1. Rb2Pu3OsO12 [P-1]: r²SCAN+U Os 5d orbital occupancy per atom 4.8, occupied Os 5d band center relative to the valence band maximum -6.07 eV, O 2p orbital occupancy per atom 4.6, occupied O 2p band center relative to the valence band maximum -3.46 eV
2. orthorhombic SrAgAuZn₂ [No. 44]: r2SCAN theoretical VBM–CBM gap 0.0 eV
3. monoclinic K₂Cd₂OSe₂ [No. 12]: PBEsol polycrystalline shear wave velocity 1.709 km s⁻¹, Debye temperature from elastic constants 194.6 K
4. rhombohedral Mg₂Ir₃Ga₂ [No. 166]: r2SCAN width of the photon-energy range with hyperbolic dispersion 0.00 eV, mean interband ε″ (800–2500 nm) 40
5. I4mm BaSrTi₂O₆(110) [perovskite (100)]/Pnma CaZrO₃(010) heterointerface: r²SCAN+rVV10 with HSE06 band edges hole barrier from the film into the substrate 0.49 eV, electron barrier from the substrate into the film -1.84 eV
6. trigonal MgZrPd [No. 157], neutral Mg_Pd center (6-fold site), 27-atom supercell, referenced to the pure elements: r²SCAN+D3(BJ)+SOC (remark: doubtful: it includes the strain energy of another functional's geometry) energy of formation 2.3 eV
7. cubic Sr₃Pd₂₀Ge₆ [No. 225]: r2SCAN real relative permittivity (n² − k²) at 633 nm -5.3, imaginary part of the relative permittivity at 633 nm 15
8. monoclinic SrPt₂In₂ [No. 11]: r2SCAN absorption cross section per unit volume of a small sphere in water from 400 to 700 nm 26 μm²/μm³, absorption cross section per unit volume of a small sphere in water from 700 to 1350 nm 4.7 μm²/μm³
9. orthorhombic MoPt₂ [No. 71], (100) in-plane biaxial strain of +1.6%: OFR2 V/N 15 Å³/atom [experimental value: unstrained MoPt2 (Immm): volume = 15.06 Å³/atom (diffraction)]
10. orthorhombic Fe₈Al₄C [No. 25]: r2SCAN formation enthalpy -0.1 eV/atom
11. orthorhombic GeO [No. 31]: rVV10 lowest optical phonon frequency at Γ (imaginary shown as negative) 87.21 cm-1
12. 6H-BaCrO₃: r²SCAN+U avg. Bader charge (Ba) 1.60 e, avg. Bader charge (Cr) 2.02 e, avg. Bader charge (O) -1.21 e